cubic BaSrRhNiO6 (F-43m) | hybrid DFT (HSE06) | Poisson's ratio (Voigt–Reuss–Hill average) 0.292 | polycrystalline P-wave velocity 6.026 km s⁻¹ | polycrystalline shear wave velocity 3.265 km s⁻¹ | Debye temperature Θ_D from the average sound velocity 469.1 K
triclinic Li8Ta2O9 (P-1), point defect F_O, 2i, frac. coords. 0.02 0.35 0.86, growth conditions minimizing the defect's E_form | r²SCAN with HSE06 band edges (remark: further charges may be stable) | formation energy E_f of the defect with charge +1 for a Fermi level at the top of the valence band -3.48 eV | formation energy E_f of the defect with charge 0 for a Fermi level at the top of the valence band 1.09 eV
tetragonal MnPt5P (P4/mmm) | DFT (r2SCAN) | spontaneous magnetization 0.52 T | spin polarization of the density of states at the Fermi level 19 % [expt.: saturation moment per atom = 0.6414 μB (layered tetragonal, single crystal, in a saturating field, 2 K, magnetisation)]
orthorhombic Sn2Pb5Si (Pmm2) | DFT (r2SCAN) | cell volume per atom 37.2 A^3/atom
(112) orthorhombic ThTcGaH2 surface (Cmcm) | DFT (r2SCAN) | workfunction 3.97 eV
cubic perovskite CsCaF3, point defect Cs_i, in the growth limit that most favours this defect | r²SCAN with HSE06 band edges (remark: further charges may be stable) | formation energy E_f of the defect with charge +1 for a Fermi level at the top of the valence band -2.83 eV | formation energy E_f of the defect with charge -1 for a Fermi level at the top of the valence band 15.11 eV
cubic NbNi2 (Fd-3m) | HSEsol | cell volume per atom 12.3 A^3/atom
tetragonal MgCdSi2P4 (I-4), biaxially strained by +2.4% in the (001) plane | hybrid DFT (HSE06) | calculated band gap 1.90 eV
tetragonal V3Cr2Rh (P4/mmm) | DFT (r2SCAN) | worst-axis ρ_0λ 14.0 ×10⁻¹⁶ Ω m² | charge-current spin polarization P_j 5 %
Dy2GeTaN5 (Cmc21) | hybrid DFT (HSE06) (remark: 4f levels left out) | calculated band gap 1.09 eV
tetragonal Sr2RhIrSi2 (P-4m2) | r²SCAN+rVV10 | density of states at the Fermi energy including spin-orbit interaction 0.43 per eV per atom
trigonal YSiBO5 (P3_121) | DFT (r2SCAN) | second-order elastic constant C11 258 GPa | second-order elastic constant C12 143 GPa | second-order elastic constant C13 77.1 GPa | second-order elastic constant C33 317 GPa | second-order elastic constant C44 36.8 GPa | second-order elastic constant C14 -15.7 GPa